orthorhombic Ba4SeTe3 in Cmmm, -0.8% biaxial strain parallel to (001)
functional: LDA (VWN)
theoretical smallest direct gap: 1.528 eV

VPtGa in F-43m
functional: r²SCAN
theoretical smallest direct gap: 0.608 eV

rhombohedral Ca2InO6Sb in R3
functional: RS-DDH
theoretical smallest direct gap: 4.613 eV
expt.: Ca2InO6Sb (P21/c): band gap 4.5 eV (powder, diffuse reflectance)

monoclinic Li2O4RhTl in P2/m
functional: r²SCAN
theoretical smallest direct gap: 1.309 eV

trigonal BeCd3Te4 in P3m1
functional: DD-RSH-CAM+SOC
theoretical smallest direct gap: 1.818 eV

TiSiO4 in C2221
functional: TASK
theoretical smallest direct gap: 5.102 eV

BaRuIrGe2 in I-4m2, (100) surface, 8.5 Å film
functional: HISS
theoretical smallest direct gap: 0.431 eV

Cd6HfO8 in Fm-3m
functional: GW (G0W0@r²SCAN)
theoretical smallest direct gap: 1.285 eV

orthorhombic Al2As5Ga3 in Imm2
functional: r²SCAN
theoretical smallest direct gap: 1.545 eV
expt.: Al0.40Ga0.60As (alloy, F-43m): band gap 1.92 eV (film, 296 K, band-edge photoluminescence peak energy, composition by AES)

rhombohedral ClCsSe3 in R3m
functional: PBEsol
theoretical smallest direct gap: 1.115 eV

orthorhombic O6V2Zn in Amm2, -1% biaxial strain parallel to (001)
functional: EV93
theoretical smallest direct gap: 1.666 eV
expt.: unstrained O6V2Zn (C2/m): smallest direct gap 2.6 eV (powder, diffuse reflectance)

Zn2SiO4 in I-42m
functional: r²SCAN
theoretical smallest direct gap: 3.799 eV
expt.: Zn2SiO4 (willemite, R-3): band gap 5.4 eV